DFT results

crystal, space group, system, theory, volume [Å3/atom], measured
Li5HgTl, R3m, -, r2SCAN, 17.9, -
KMoO3F, P21/m, -, HSE06, 16.2, -
Y2TcH6, Fm-3m, no spin, r2SCAN, 10.0, -
Th2Ru3Os3B2, R-3m, -, r2SCAN, 15.4, -
SiGe, P-3m1, +3% biaxial strain in the (0001) plane, r2SCAN, 22.5, -
LaGa2H, P3m1, -, PBE, 18.1, -
sodium iron arsenide, P-62m, -, r2SCAN, 17.7, -
Cs2TiO2F2, Fmm2, -, r2SCAN+rVV10, 17.9, -
SrSc2S4, P2/m, -, r2SCAN, 24.1, SrSc2S4 (Pnma): volume = 21.44 Å³/atom (diffraction)
Li2HgI4, I-4, -, HSE06, 37.7, -
GaAl3As4, P-43m, -, PBEsol, 22.9, -
Cs2CrF6, Fm-3m, -, r2SCAN+U, 20.0, volume = 20.40 Å³/atom (diffraction)